compound & symmetry & case & theory & remark & result & experiment \\
\hline
Ni2LaSi3 & I4/mmm & - & DFT (r2SCAN) & - & La 5d projected DOS at the Fermi level (states/eV per La atom) 0.71; La 4f projected DOS at the Fermi level (states/eV per La atom) 0.086; Ni 3d projected DOS at the Fermi level (states/eV per Ni atom) 0.52; Si 3p projected DOS at the Fermi level (states/eV per Si atom) 0.30 & - \\
InCu2Ho2 & P4/mbm & - & DFT (r2SCAN) & - & CIELAB lightness 75; color coordinate a* 8; CIELAB b* 1; chroma C* 8 & - \\
RhZr5 & Cmcm & - & r2SCAN, harmonic & - & min. optical phonon freq. at Γ (DFT-r2SCAN, neg. if imag.) 39 1/cm; max. phonon frequency at q = 0 (r2SCAN, without NAC) 242 1/cm; lowest cell-doubling phonon frequency (r2SCAN, negative if imaginary) -26 1/cm; softest unstable phonon frequency calculated with the r2SCAN functional (negative, or 0 if there is none) -26 1/cm; highest frequency in the r²SCAN phonon dispersion 248 1/cm & - \\
trirutile MgBi2O6 & - & - & HSE06 + SOC & - & intrinsic carrier concentration at 600 K 9e+14 cm^-3; intrinsic carrier concentration at 900 K 6.3e+16 cm^-3 & - \\
HgNa2Te2 & I4/mmm & - & DFT (LDA) & - & lowest zone-center optical phonon frequency (negative if imaginary) -30.16 1/cm & - \\
a-Sn15Ge35As15Te35 & - & - & r2SCAN+rVV10 & a learned potential made the glass & constant-volume specific heat (harmonic approximation, 100 K) 0.193 J/(g K); constant-volume specific heat (harmonic approximation, 150 K) 0.221 J/(g K); constant-volume specific heat (harmonic approximation, 200 K) 0.233 J/(g K); constant-volume specific heat (harmonic approximation, 250 K) 0.239 J/(g K); constant-volume specific heat (harmonic approximation, 300 K) 0.243 J/(g K); constant-volume specific heat (harmonic approximation, 400 K) 0.247 J/(g K) & - \\
NiZr4Si4 & C2/m & - & DFT (r2SCAN) & - & bare intraband plasma frequency ħω_p 3.15 eV; lowest bare plasma energy over all polarisations 2.74 eV; energy of the lowest plasmon mode 18.36 eV; opaque-surface solar absorptance α_sol 47 %; luminous transmittance of a 10 nm thick film 24 %; width of the photon-energy range with hyperbolic dispersion 0.00 eV & - \\
IrPTe & P213 & holes & r2SCAN + SOC & The undoped crystal's own electrons and holes change the coefficient by 10 μV/K or more up to 10¹⁸ per cm³ at 900 K, and the second set's often at heavier doping and lower temperature too. Those values hang on the gap, and on giving electrons and holes the same relaxation time. r2SCAN usually makes a gap too narrow. HSE06 gives these bands a gap of 1.45 eV & thermoelectric power (TEP) at 600 K with doping of 1e+18 per cubic centimetre 635 μV/K; thermoelectric power (TEP) at 600 K with doping of 1e+19 per cubic centimetre 437 μV/K; thermoelectric power (TEP) at 600 K with doping of 1e+20 per cubic centimetre 247 μV/K; thermoelectric power (TEP) at 600 K with doping of 1e+21 per cubic centimetre 94 μV/K & - \\
Lu2Ba2O5 & P4/mmm & - & HISS+SOC & - & conduction-band effective mass 0.70 m_e & - \\
cuprite-type Ag2O & - & cadmium on the silver site (CdAg), chemical potentials set by the host's decomposition products & r2SCAN with HSE06 band edges & further charges may be stable & formation energy in the +1 charge state with the Fermi level at the valence band maximum 0.77 eV; formation energy in the 0 charge state with the Fermi level at the valence band maximum 1.76 eV & - \\
SnMgS3 & R-3 & - & rVV10 & without LO-TO splitting & highest Γ-point phonon frequency 333 1/cm & - \\
TaAgTlKSe4 & I222 & - & PET-OMAD-S+D3(BJ) (machine-learned potential) & - & lowest zone-center optical phonon frequency (negative if imaginary) 18.25 1/cm & - \\
In3Ge & I4/mmm & - & PET-OMat-S (machine-learned potential) & doubtful: it relaxed to a cell whose proportions differ from the given one's by over 8% & bulk modulus K 47 GPa & - \\
Pd2B & P63/mmc & - & DFT (r2SCAN) & - & V/N 12.5 A^3/atom & Pd2B (Pnnm): volume = 12.47 Å³/atom (diffraction) \\
ordered Ga0.25In0.75N & Pmn21 & - & DFT (r2SCAN) & - & density ρ 6.770 g cm⁻³; avg. NN distance rNN 2.027 angstrom; a 6.905 angstrom; cell length b 5.981 angstrom; lattice constant c 5.586 angstrom; average distance from In to its 4 nearest neighbors 2.162 angstrom & - \\
AuPt2 & P-3m1 & - & EAM (force field) & - & V/N 15.8 A^3/atom & - \\